DFT results

## AlKH₄P₄O₁₄ [P-1], evaluated at temperature T = 300 K
r2SCAN+rVV10 results
frequency below which heat is carried (50%): 60 cm-1

## Ti₂O₃ (titanium(III) oxide) [C2/c]
r2SCAN+U results
bulk modulus: 180 GPa
expt.: Ti2O3 (R-3c): bulk modulus 207.6 GPa (adiabatic)

## GaSb₃Se₄Te₂ [R3m]
rVV10 results
energy of formation: -0.2 eV/atom

## SnAuPtMg₂Sb [R3m]
r2SCAN+rVV10 results
volume: 21 Å³/atom

## CaMg6Zn2 [P4/mmm]
r2SCAN meta-GGA results
nearest neighbours (Zn–Zn): 2.45 Å
nearest neighbours (Mg–Zn): 2.78 Å
nearest neighbours (Mg–Mg): 3.11 Å
nearest neighbours (Ca–Zn): 3.35 Å

## SbI3Br2Cl6 [P-1]
HSE06 hybrid DFT results
calculated band gap: 2.1 eV

## BaPdScS3 [Cmcm]
r2SCAN meta-GGA results
unscreened plasma energy of free electrons: 1.85 eV
least unscreened plasma energy over polarisations: 0.91 eV
lowest plasmon: 1.29 eV
width of clear window above plasmon: 0.00 eV
sunlight absorbed by an opaque piece: 71 %
daylight through a 10 nm film: 65 %

## ordered Cd₀.₂₅Hg₀.₂₅Zn₀.₅S [P-42m], [110], [001] shear strain component = +3.6%
Stillinger-Weber (force field) results
lowest optical phonon at the zone centre (negative if imaginary): 98.78 cm⁻¹

## K6MgS4 [P63mc]
r2SCAN+rVV10 results
field gradient Vzz (Mg): 0.071 ×10²¹ V/m²
field gradient's asymmetry (Mg): 0.00
quadrupole coupling size (Mg): 0.342 MHz
highest NQR line (Mg): 0.103 MHz

## alpha-strontium metatantalate
BLYP results
lattice constant a: 11.291 Å
lattice constant b: 7.756 Å
lattice constant c: 5.725 Å
expt.: a = 11.013, b = 7.632, c = 5.621 Å (diffraction, on the paper's own axes)

## MgS(100) (Fm-3m)/BaSnO₃(100) (Pm-3m) heterostructure
r2SCAN+rVV10 with HSE06 band edges results
valence offset (film less substrate): 0.832 eV
conduction offset (film less substrate): 2.08 eV

## post-aragonite strontium carbonate [Pmmn]
r2SCAN meta-GGA results
highest polar longitudinal frequency: 1557 cm-1

## Zn₃Se₂S [Cc], S antisite on the Zn site, site at 0.02 0.42 0.01, multiplicity 4, Wyckoff letter a
DD-RSH-CAM results
transition level above valence band (+2/+1): 0.37 eV
transition level below conduction band (+2/+1): 2.94 eV
transition level above valence band (+1/0): 0.80 eV
transition level below conduction band (+1/0): 2.51 eV
transition level above valence band (0/-1): 2.02 eV
transition level below conduction band (0/-1): 1.30 eV

## Sm₂Ti₂O₇ (samarium dititanate) [Fd-3m]
HSE06 hybrid DFT results
remark: 4f levels left out
calculated least direct gap: 4.53 eV
expt.: band gap 3.5 eV

## Al₂CO (aluminum monoxycarbide) [I-42d], +1% [100] uniaxial strain
mBJ results
calculated smallest direct gap: 3.342 eV

## La2ZnAl3 [Fmmm]
r2SCAN meta-GGA results
volume: 24 Å³/atom